In the lab, Ba2BiTaO6 (R-3) shows a band gap of 3.2 eV (film, 40 nm, optical absorption). Ba<sub>2</sub>BiTaO<sub>6</sub> in R-3 was studied in r²SCAN, where its computed E<sub>g</sub>^dir equals 2.881 eV.

Cs<sub>2</sub>PoI<sub>6</sub> in Fm-3m (biaxially strained by +1.5% in the (110) plane) was studied in HSE06, where its computed E<sub>g</sub>^dir equals 2.560 eV.

Within PBEsol, barium zinc oxide in P3<sub>1</sub>21 (uniaxially strained by -2.4% along [0001]) is found to have a computed E<sub>g</sub>^dir of 2.526 eV.

RbReO4 in I41/a (+3% biaxial strain in the (100) plane) was studied in PBEsol, where its computed E<sub>g</sub>^dir equals 4.310 eV.

inverse perovskite Ca<sub>3</sub>SnO was studied in HSE06, where its computed E<sub>g</sub>^dir equals 0.430 eV.

ordered Cd<sub>0.2</sub>Hg<sub>0.8</sub>Se in I-4 was studied in HSE06, where its computed E<sub>g</sub>^dir equals 0.174 eV.

Within LDA, rhombohedral Na₂InBiI₆ in #146 (+0.5% biaxial strain in the (0001) plane) is found to have a computed E<sub>g</sub>^dir of 1.705 eV.

Within r²SCANh, CaSn<sub>2</sub>O<sub>5</sub> in C2/c is found to have a computed E<sub>g</sub>^dir of 3.117 eV.

C<sub>5</sub>N<sub>4</sub> in R3c (1 GPa) was studied in PBEsol+D3(BJ), where its computed E<sub>g</sub>^dir equals 5.255 eV.

Measurements on GaTe (P63/mmc) find a smallest direct gap of 1.45 eV (film, optical transmission). hexagonal gallium monotelluride (+3.6% shear deformation between [11-20] and [1-100]) was studied in HSE06+D3(BJ), where its computed E<sub>g</sub>^dir equals 1.470 eV, its total energy per atom referenced to zero strain equals 3.770 meV atom⁻¹ and its shear stress equals 1.206 GPa.

RaPbSeO<sub>6</sub> in P312 (at the lattice parameters of RaPbTeO<sub>6</sub>) was studied in HISS, where its computed E<sub>g</sub>^dir equals 3.117 eV.

Within MS2, Zn<sub>3</sub>In<sub>2</sub>Se<sub>6</sub> in R3 (uniaxially strained by +2.25% along [11-20]) is found to have a computed E<sub>g</sub>^dir of 1.275 eV.

Within HSE06, ordered PbS<sub>0.75</sub>Se<sub>0.25</sub> in P4/mmm (at the lattice parameters of Ca<sub>4</sub>S<sub>3</sub>Se) is found to have a computed E<sub>g</sub>^dir of 0.161 eV.

Al<sub>4</sub>NP<sub>2</sub>As in P-4m2 was studied in evGW@r²SCAN, where its computed E<sub>g</sub>^dir equals 2.062 eV.

ordered Cs<sub>0.5</sub>Rb<sub>0.5</sub>LaO<sub>2</sub> in P-6m2 ((0001)-plane biaxial strain: +3%, cell clamped out of plane) was studied in HSE06, where its computed E<sub>g</sub>^dir equals 4.489 eV.

Within rSCAN, GeSiN<sub>2</sub>O in Cm (biaxially strained by +0.5% in the (001) plane) is found to have a computed E<sub>g</sub>^dir of 4.387 eV.